Simulation summary

| crystal | space group | system | functional | remark | mean atomic volume [Å³/atom] | expt. |
|---|---|---|---|---|---|---|
| CoLu | P6_3/mmc | - | r²SCAN | - | 19.4 | - |
| AuHfMgRu | F-43m | - | r²SCAN | - | 17.0 | - |
| La2PtSi3 | C2 | - | MACE-MPA-0 (machine-learned potential) | - | 21.8 | - |
| MgAs2I2 | R-3m | - | rev-vdW-DF2 | - | 30.3 | - |
| C9H14O6 | P2_1 | - | r2SCAN+rVV10 | - | 7.7 | - |
| AgBa4Sr | C2/c | - | r²SCAN | - | 54.7 | - |
| NbF5 (niobium(V) fluoride) | C2/m | - | rev-vdW-DF2 | - | 14.6 | volume = 14.72 Å³/atom (diffraction) |
| Zr3Ti | Imm2 | - | r²SCAN | - | 22.0 | - |
| AgCuSn8 | C222 | - | MACE-MPA-0 (machine-learned potential) | - | 25.5 | - |
| SrMn(SeO3)2 | P21/c | - | r2SCAN+U | - | 15.9 | volume = 15.74 Å³/atom (298 K, diffraction) |
| Cu2FeS4Si | I-42m | - | r²SCAN | - | 17.8 | - |
| CH8AsN3O4 | P21/c | at 2 GPa | PET-MAD-S 1.6+D3(BJ) (machine-learned potential) | - | 8.4 | CH8AsN3O4 (P21/c) at ambient pressure: volume = 9.58 Å³/atom (295 K, diffraction) |
| As2Mg2Rh5Zn | P4/mbm | - | r²SCAN | - | 15.2 | - |
| kagome Fe3Sn2 | R-3m | - | r2SCAN+rVV10 | - | 16.1 | - |
| FeSn2 (iron distannide) | I4/mcm | - | SCAN+rVV10 | doubtful | 18.8 | volume = 18.92 Å³/atom (295 K, diffraction) |
| Bi2Ca6S9 | C2/c | - | r2SCAN+rVV10 | - | 24.4 | - |
| Ge7PbSiSn | Cm | - | PBEsol | - | 25.1 | - |
| scheelite-type erbium vanadate | - | - | r²SCAN | - | 11.5 | ErVO4 (I41/amd): volume = 13.17 Å³/atom (diffraction) |
| Hf4N5 | C2/m | - | HSE06 | - | 12.7 | - |
| Ag2HgSiS2Se2 | C2 | - | B3LYP+SOC | - | 25.5 | - |
| AuBaSr | P3m1 | - | r2SCAN+rVV10 | - | 44.9 | - |
| C6HOF5 | P2_1/c | - | r2SCAN+rVV10 | - | 10.8 | volume = 12.02 Å³/atom (269 K, diffraction) |
| Ta2Nb2Ru5Co | C2/m | - | PET-OMat-S (machine-learned potential) | - | 15.3 | - |
| Cs6F8Zn | R-3 | - | r²SCAN | - | 23.5 | - |
| AlCo2Cu5 | R-3m | -1.5% uniaxial strain along [0001] | EAM (force field) | - | 12.1 | - |
| ordered Zr0.5Ti0.5SeTe | P-3m1 | - | r2SCAN+rVV10 | - | 26.1 | - |
| CaInOY2 | P4/mmm | - | OFR2 | - | 21.5 | - |
| MnO9Sn2Sr3 | P-3m1 | - | r2SCAN+U | - | 12.5 | - |
| CrB-type HfNi | - | no spin | r²SCAN | - | 16.0 | - |
| Nb2CP | P63/mmc | - | r²SCAN | - | 13.7 | - |
| Cd6S2Se3Te | Pm | - | PBEsol | - | 27.9 | - |
| Ag2Ca2Sn | C2/c | - | r²SCAN | - | 24.7 | - |